Computed values

rock salt TiN / r2SCAN / volume per atom 9.5 Å³/atom; vs experimental value: volume 9.49 Å³/atom (diffraction)
cubic Cs2LiScCl6 in Fm-3m / PBE0 / volume per atom 27.5 Å³/atom; vs experimental value: Cs2LiScCl6 (R-3m): volume 27.66 Å³/atom (diffraction)
rhombohedral LiGa(CO3)2 in R-3 / r2SCAN / volume per atom 9.0 Å³/atom
rhombohedral YI9 in R-3c / r²SCAN+rVV10 / volume per atom 45.1 Å³/atom
orthorhombic MnCo2H3 in Pmmm / r2SCAN / volume per atom 6.7 Å³/atom
hexagonal DyPtAs in P6_3/mmc / r2SCAN / volume per atom 20.0 Å³/atom
orthorhombic Ca6NiHg3 in Immm / r2SCAN / volume per atom 28.8 Å³/atom
NiSi3P4 in I-42m, -1.5% biaxial strain in the (001) plane / LDA / volume per atom 16.6 Å³/atom; vs experimental value: unstrained NiSi3P4 (I-42m): volume 17.22 Å³/atom (diffraction)
L12 PtCu3, +1.2% uniaxial strain along [001] / PBEsol / volume per atom 12.4 Å³/atom
D022 VAl3 / r2SCAN / volume per atom 14.4 Å³/atom
monoclinic MgPt8Ag in C2/m / PBE / volume per atom 15.8 Å³/atom
hexagonal LiSc2Al3 in P6_3/mmc / PBE / volume per atom 18.2 Å³/atom
monoclinic NbS2I2 in C2/m / HSEsol / volume per atom 29.5 Å³/atom
orthorhombic InVO3 in Pmmn / r2SCAN / volume per atom 18.0 Å³/atom
zinc blende CdSe / PBE / volume per atom 29.4 Å³/atom; vs experimental value: CdSe (P63mc): volume 28.05 Å³/atom (diffraction)
orthorhombic RaPoO3 in Imma / r²SCAN+rVV10 / volume per atom 17.3 Å³/atom